Computed values

Crystal & Space group & Theory & Result & measured \\
\hline
rorisite (CaClF) & P4/nmm & r2SCAN & atomic volume 17.1 Å³/atom & volume 17.23 Å³/atom (diffraction) \\
LiCdBS3 & P-6 & r2SCAN & computed energy band gap 1.11 eV & - \\